DFT results

[DFT (r2SCAN)] PdNi3Zr2HfAs4 (#6): energy above hull (E_hull) = 49 meV atom⁻¹, cohesive energy (E_coh) = 5.13 eV/atom, N(E_F) = 0.12 per eV per atom, unrenormalised electronic heat capacity coefficient = 3.1 mJ/(mol K²), ρ = 8.57 g cm⁻³, formation energy E_f calculated with spin–orbit coupling (SOC) = -0.833 eV/atom
[DFT (r2SCAN)] Ti5TaSn2 (P-4m2): energy above hull (E_hull) = 36 meV atom⁻¹, cohesive energy (E_coh) = 5.02 eV/atom, N(E_F) = 1.00 per eV per atom, unrenormalised electronic heat capacity coefficient = 18.88 mJ/(mol K²), ρ = 7.50 g cm⁻³, formation energy E_f calculated with spin–orbit coupling (SOC) = -0.286 eV/atom
[DFT (r2SCAN)] YMnCo4 (F-43m): energy above hull (E_hull) = 32 meV atom⁻¹, cohesive energy (E_coh) = 4.50 eV/atom, N(E_F) = 1.11 per eV per atom, unrenormalised electronic heat capacity coefficient = 15.66 mJ/(mol K²), ρ = 7.53 g cm⁻³
[DFT (r2SCAN)] Ce2Ni2Sn (Immm): energy above hull (E_hull) = 53 meV atom⁻¹, cohesive energy (E_coh) = 4.60 eV/atom, N(E_F) = 1.20 per eV per atom, unrenormalised electronic heat capacity coefficient = 14.15 mJ/(mol K²), ρ = 8.12 g cm⁻³, formation energy E_f calculated with spin–orbit coupling (SOC) = -0.502 eV/atom
[DFT (r2SCAN)] Pt5Ni (#123): energy above hull (E_hull) = 11 meV atom⁻¹, cohesive energy (E_coh) = 5.57 eV/atom, N(E_F) = 1.05 per eV per atom, unrenormalised electronic heat capacity coefficient = 14.82 mJ/(mol K²), ρ = 19.6 g cm⁻³, formation energy E_f calculated with spin–orbit coupling (SOC) = -0.050 eV/atom
[DFT (r2SCAN)] GaMg (#88): energy above hull (E_hull) = 8 meV atom⁻¹, cohesive energy (E_coh) = 2.44 eV/atom, N(E_F) = 0.31 per eV per atom, unrenormalised electronic heat capacity coefficient = 1.44 mJ/(mol K²), ρ = 4.12 g cm⁻³
[DFT (r2SCAN)] ThCr2Si2-type BaPd2As2 (I4/mmm): energy above hull (E_hull) = 25 meV atom⁻¹, cohesive energy (E_coh) = 4.02 eV/atom, N(E_F) = 0.43 per eV per atom, unrenormalised electronic heat capacity coefficient = 5.00 mJ/(mol K²), ρ = 7.80 g cm⁻³ [experimental value: Sommerfeld coefficient 6.1 mJ/(mol K²) (by heat capacity, on single crystals)]
[DFT (r2SCAN)] Ru4Y5Ca (#123): energy above hull (E_hull) = 28 meV atom⁻¹, cohesive energy (E_coh) = 5.05 eV/atom, N(E_F) = 0.56 per eV per atom, unrenormalised electronic heat capacity coefficient = 13.1 mJ/(mol K²), ρ = 6.43 g cm⁻³
[DFT (r2SCAN)] PtIrBaGe2 (#119): energy above hull (E_hull) = 56 meV atom⁻¹, cohesive energy (E_coh) = 5.24 eV/atom, N(E_F) = 0.39 per eV per atom, unrenormalised electronic heat capacity coefficient = 4.60 mJ/(mol K²), ρ = 10.11 g cm⁻³, formation energy E_f calculated with spin–orbit coupling (SOC) = -0.698 eV/atom
[DFT (r2SCAN)] Ga2Ni3La2 (#63): energy above hull (E_hull) = 88 meV atom⁻¹, cohesive energy (E_coh) = 4.40 eV/atom, N(E_F) = 0.64 per eV per atom, unrenormalised electronic heat capacity coefficient = 10.57 mJ/(mol K²), ρ = 7.58 g cm⁻³
[DFT (r2SCAN)] CuSc3Si3 (#12): energy above hull (E_hull) = 13 meV atom⁻¹, cohesive energy (E_coh) = 5.07 eV/atom, N(E_F) = 0.45 per eV per atom, unrenormalised electronic heat capacity coefficient = 7.35 mJ/(mol K²), ρ = 3.95 g cm⁻³
[DFT (r2SCAN)] Au3AgPd6 (#11): energy above hull (E_hull) = 28 meV atom⁻¹, cohesive energy (E_coh) = 3.83 eV/atom, N(E_F) = 0.82 per eV per atom, unrenormalised electronic heat capacity coefficient = 19.4 mJ/(mol K²), ρ = 13.92 g cm⁻³, formation energy E_f calculated with spin–orbit coupling (SOC) = -0.065 eV/atom